Crystal, Space group, Theory, V/N [A^3/atom], measured
In, I4/mmm, GGA-PBEsol, 25.5, volume = 26.14 Å³/atom (diffraction)
trigonal Al2GaP3, P3m1, r²SCAN, 20.4, -
monoclinic strontium diphosphate, C2/m, r²SCAN, 14.7, Sr2P2O7 (Pna21): volume = 14.42 Å³/atom (diffraction)
orthorhombic Ag3Al2InZr6, Cmmm, HSE, 19.9, -
orthorhombic BiLa2O4SbTe2, Amm2, GGA-PBEsol, 20.1, -
Sc4Hf2Sn3C3, C2/c, r²SCAN, 17.9, -
trigonal As3B2In4P3, P3m1, SCAN, 22.0, -
cubic perovskite rubidium lead trichloride, Pm-3m, r2SCAN+rVV10, 35.4, -